Calculated properties

Ni9Rh2Cu [P4/mmm, #123] by r²SCAN -> convex hull distance ΔE_hull 21 meV per atom, E_coh 4.70 eV per atom, D(EF) 0.94 per eV per atom, bare Sommerfeld coefficient 26.5 mJ/(mol K²), calculated density 9.80 g/cm³
Nb4Zn [Fmmm] by r²SCAN -> convex hull distance ΔE_hull 48 meV per atom, E_coh 5.47 eV per atom, D(EF) 0.82 per eV per atom, bare Sommerfeld coefficient 9.65 mJ/(mol K²), calculated density 8.39 g/cm³
Sc2HfGa [P4/mmm, #123] by r²SCAN -> convex hull distance ΔE_hull 96 meV per atom, E_coh 4.63 eV per atom, D(EF) 0.86 per eV per atom, bare Sommerfeld coefficient 8.16 mJ/(mol K²), calculated density 6.69 g/cm³, E_form (SOC) -0.314 eV per atom
NbP [I41md] by r²SCAN -> convex hull distance ΔE_hull 0.0 meV per atom, E_coh 6.02 eV per atom, D(EF) 0.05 per eV per atom, bare Sommerfeld coefficient 0.26 mJ/(mol K²), calculated density 6.44 g/cm³ [lab value: Sommerfeld coefficient = 0.15 mJ/(mol K²) (below 10 K, from the heat capacity, on a single crystal), density = 6.5 g/cm³ (tetragonal, 298 K)]
Pd2InGa5 [Immm] by r²SCAN -> convex hull distance ΔE_hull 60 meV per atom, E_coh 3.39 eV per atom, D(EF) 0.33 per eV per atom, bare Sommerfeld coefficient 6.24 mJ/(mol K²), calculated density 8.05 g/cm³
ScTiRhPt [F-43m, #216] by r²SCAN -> convex hull distance ΔE_hull 117 meV per atom, E_coh 5.91 eV per atom, D(EF) 0.95 per eV per atom, bare Sommerfeld coefficient 9.00 mJ/(mol K²), calculated density 10.02 g/cm³, E_form (SOC) -0.943 eV per atom
La2Rh4InSb3 [P-4m2, #115] by r²SCAN -> convex hull distance ΔE_hull 0.0 meV per atom, E_coh 4.88 eV per atom, D(EF) 0.55 per eV per atom, bare Sommerfeld coefficient 13.0 mJ/(mol K²), calculated density 8.95 g/cm³, E_form (SOC) -0.909 eV per atom
La6InSb2Te3 [C2/m] by r²SCAN+rVV10 -> convex hull distance ΔE_hull 32 meV per atom, E_coh 4.96 eV per atom, D(EF) 0.38 per eV per atom, bare Sommerfeld coefficient 10.8 mJ/(mol K²), calculated density 6.31 g/cm³, E_form (SOC) -1.538 eV per atom
YAu2Bi [Fm-3m, #225] by r²SCAN -> convex hull distance ΔE_hull 102 meV per atom, E_coh 3.90 eV per atom, D(EF) 0.30 per eV per atom, bare Sommerfeld coefficient 2.84 mJ/(mol K²), calculated density 12.54 g/cm³, E_form (SOC) -0.566 eV per atom
ordered BaSn2.5Ge0.5 [I4mm, #107] by r²SCAN -> convex hull distance ΔE_hull 113 meV per atom, E_coh 3.44 eV per atom, D(EF) 0.42 per eV per atom, bare Sommerfeld coefficient 3.96 mJ/(mol K²), calculated density 6.00 g/cm³, E_form (SOC) -0.409 eV per atom
Ag2ZnIn [P4mm, #99] by r²SCAN -> convex hull distance ΔE_hull 59 meV per atom, E_coh 2.40 eV per atom, D(EF) 0.26 per eV per atom, bare Sommerfeld coefficient 2.40 mJ/(mol K²), calculated density 9.06 g/cm³
La3RhIn3Ge2 [P-62m, #189] by r²SCAN -> convex hull distance ΔE_hull 0.0 meV per atom, E_coh 4.43 eV per atom, D(EF) 0.34 per eV per atom, bare Sommerfeld coefficient 7.29 mJ/(mol K²), calculated density 7.56 g/cm³